Computed values

According to r²SCAN, Mg2O8Sb2Sr (space group R-3, No. 148) has a V/N of 13.3 Å³ per atom.
At the r2SCAN+U level, VB4O7 (space group Cmcm) shows an average frequency weighted by the V partial VDOS of 258 cm⁻¹, an average frequency weighted by the B partial VDOS of 830 cm⁻¹ and an average frequency weighted by the O partial VDOS of 612 cm⁻¹.
At the r2SCAN with HSE06 band edges level, Sb-site As (As_Sb) in CdSb-type SbZn (remark: further charges may be stable) shows a charge-state transition level (0/2-) referenced to the VBM of 0.60 eV and a charge-state transition level (0/2-) under the CBM of 0.02 eV.
According to DFT-LDA, PdZr3 (space group Pm-3n, No. 223) (remark: doubtful: it includes the strain energy of another functional's geometry) has an enthalpy of formation of -0.32 eV atom⁻¹.
According to r²SCAN, Ba3Ag4Au4 (space group Immm) has an absorptive part of the interband relative permittivity at 3 eV of 5.7 and an absorptive part of the interband relative permittivity at 5 eV of 5.0.
At the BLYP level, a (11-20) surface slab of BrCuO2 (about 9 Å thick (on the ordered crystal's own axes), with Ni for the outermost Cu) shows a magnetic moment of 0.13 Bohr magnetons per atom.
At the r²SCAN level, O3ScY (space group Pnma, No. 62) shows a rate of change of the top mode's frequency with pressure of 4.9 cm-1/GPa, a Gruneisen parameter of the highest phonon mode of 1.29, a lowest mode gamma of vibrations at 50 cm-1 or higher of 0.0 and a B0 of 176 GPa.
According to optB88-vdW, GePd (space group P2_13, No. 198) (at 15 GPa) has a V/N of 15.1 Å³ per atom. Experimentally, GePd (Pnma) at ambient pressure has a volume of 15.75 Å³/atom (diffraction).
At the HSE level, Cd2MgTe3 (101) (space group Cc, No. 9) (Cd2MgTe3-terminated, with Cd2MgTe3 beneath, from the bulk band edges) shows an E_vac − E_CBM of 3.84 eV.
According to r²SCAN, As on Si's site next to B on C's site in 4H-SiC (space group P63mc) has a binding energy of the complex (As_Si^{+} + B_C^{0} ⇌ (As_Si-B_C)^{+}, energy released on pairing) of 0.82 eV and a binding energy of the complex (As_Si^{+} + B_C^{-} ⇌ (As_Si-B_C)^{0}, energy released on pairing) of 1.28 eV.
At the r2SCAN+U level, MgO4V2 (space group I4_1/a, No. 88) (at 600 K) shows an a-axis lattice thermal conductivity of 15 W/m·K, a lattice thermal conductivity along [010] of 15 W/m·K and a κL along c of 15 W/m·K.
According to r2SCAN+rVV10, CuAsTe3 (space group Cmc21) (at 300 K) has a wavenumber below which modes carry 50% of the heat in a polycrystal with 100 nm grains of 37 cm⁻¹ and a wavenumber below which modes carry 90% of the heat in a polycrystal with 100 nm grains of 95 cm⁻¹.
At the r2SCAN+rVV10 shifted to the HSE06 gap level, C8H13F2N3O3S (space group P2_1, No. 4) shows a long-wavelength index of refraction of 1.71, a high-frequency relative permittivity of 2.92, a n(589 nm) of 1.74, a birefringence in the long-wavelength limit of 0.209, a refractive-index anisotropy at 589 nm of 0.240 and an Abbe number Vd of 29.
At the r2SCAN+rVV10 with HSE06 band edges level, GaP (110) grown on BaSiO3 (001) shows a valence band discontinuity ΔEv (positive if higher in GaP) of 3.33 eV and a conduction band discontinuity ΔEc (positive if higher in GaP) of -0.917 eV.
According to r²SCAN, K3NpO8Si2 (space group C2/m, No. 12) has an electron effective mass me* along the b direction of 8.7 m0.
At the r²SCAN level, AsGa2Ti5 (space group Amm2, No. 38) shows a principal component of the electric field gradient at the arsenic site of 6.90 ×10²¹ V/m², an EFG asymmetry parameter η at the As site of 0.71, a size of the As NMR quadrupolar coupling CQ of 51.9 MHz and a max. NQR freq. (As) of 28.0 MHz.
According to r2SCAN+U, Mg2MnO6Pu (space group R3, No. 146) has a spin splitting between the valence band edges of 1.04 eV and an opposite-spin conduction band edge above the CBM of 1.37 eV.
At the optB86b-vdW level, BF7S (space group R3, No. 146) shows an enthalpy of formation of -2.25 eV atom⁻¹. In experiments on BF7S (phase not stated), the formation enthalpy is -2025 kJ/mol (298 K).
According to r2SCAN+rVV10, BaSrNiIr (space group R3m) has a mean Bader charge on barium atoms of 0.88 e, a mean Bader charge on strontium atoms of 0.97 e, a mean Bader charge on nickel atoms of -0.45 e and a mean Bader charge on iridium atoms of -1.41 e.
According to r2SCAN + spin-orbit coupling, Ca2O8Pd3 (space group R-3m, No. 166) (remark: The undoped crystal's own electrons and holes change the coefficient by 10 μV/K or more up to 10¹⁹ per cm³ at 900 K, and the second set's often at heavier doping and lower temperature too. Those values, of which some even have their sign reversed, hang on the gap, and on giving electrons and holes the same relaxation time. r2SCAN usually makes a gap too narrow. HSE06 gives these bands a gap of 2.78 eV; The holes are so heavy that they may hop rather than move in bands, which the calculation assumes) has a thermoelectric power of the undoped crystal at 600 K of -707 μV K⁻¹ and a thermoelectric power of the undoped crystal at 900 K of -496 μV K⁻¹.
According to r2SCAN+U, Ba2GdMoO6 (space group C2/m, No. 12) has an energy above the convex hull of 0.0 meV per atom and a density of 6.83 g/cm³.
According to r²SCAN, La12P4HS8 (space group Pmm2) (no spin) has a calculated band gap of 0.00 eV.
According to r2SCAN+rVV10, Cd2NaRbSb2 (space group P-3m1, No. 164) has a per-atom electron population of the occupied Rb(4p) states of 6.0, a centroid of the occupied Rb 4p PDOS (E_VBM = 0) of -11.80 eV, a per-atom electron population of the occupied Cd(4d) states of 10, a centroid of the occupied Cd 4d PDOS (E_VBM = 0) of -9.08 eV, a per-atom electron population of the occupied Sb(5s) states of 1.8 and a centroid of the occupied Sb 5s PDOS (E_VBM = 0) of -8.96 eV.
At the r²SCAN level, La2FeAl4Ge2 (space group I4/mmm) shows a principal component of the electric field gradient at the lanthanum site of 4.82 ×10²¹ V/m², an EFG asymmetry parameter η at the La site of 0.07, a size of the La NMR quadrupolar coupling CQ of 24.0 MHz, a max. NQR freq. (La) of 5.15 MHz, a principal component of the electric field gradient at the iron site of 3.48 ×10²¹ V/m² and an EFG asymmetry parameter η at the Fe site of 0.03.
At the r2SCAN+rVV10 with HSE06 band edges level, Sn-site In (In_Sn) in S3SnZr (space group Pnma, No. 62) shows a zero-phonon line energy E_ZPL for capture of an electron by the defect with charge 0 of 0.78 eV, a Franck–Condon relaxation energy on electron trapping by the 0 charge state of 0.37 eV, a mean phonon energy ħω for electron capture at q = 0 of 23 meV, a lower bound on the electron–phonon coupling strength (Huang–Rhys S) for electron capture at defect charge 0 of 16.3, a classical NMP barrier (e⁻ capture, initial charge state 0) of 0.11 eV and an emission maximum assuming radiative electron capture by a center of charge 0 of 0.41 eV.
According to HSE, AlGa3Sc4 (space group Cm, No. 8) has a V/N of 19.8 Å³ per atom.
According to r2SCAN+rVV10, Ba5Au2N2 (space group C2/m) has an enthalpy of formation of -0.65 eV atom⁻¹.
At the HSE level, Ir on Si's site in amorphous Si3N4 (mean over sites) (remark: this method missed its lab check in oxides; a learned potential made the glass; often inside a band) shows a vertical (Franck–Condon) 0 → +1 transition level above the VBM of 0.03 eV, a vertical trap depth below the conduction band edge for q = 0 → +1 of 4.17 eV, a vertical (Franck–Condon) -2 → -3 transition level above the VBM of 4.33 eV and a vertical trap depth below the conduction band edge for q = -2 → -3 of -0.03 eV.
According to PET-OMat-S (machine-learned potential), AgCoCu2 (space group R3m, No. 160) (remark: without LO-TO splitting) has a highest-frequency Γ mode without LO–TO splitting of 246 cm⁻¹.
At the PET-OMAD-S (machine-learned potential) level, PbSn5Te6 (space group C2/m, No. 12) shows a min. optical phonon freq. at Γ (imag. as negative) of 30.08 cm⁻¹.
According to r²SCAN, La3SnGe (space group Fmmm) has a Fermi-level density of states g(EF) in the presence of SOC of 0.25 per eV per atom.
At the HSE level, Al5N3O3 (space group Pmm2, No. 25) shows a calculated width of the largest electronic gap close to EF of 5.050 eV and a calculated ε(lowest unoccupied) − ε(highest occupied) of 5.050 eV.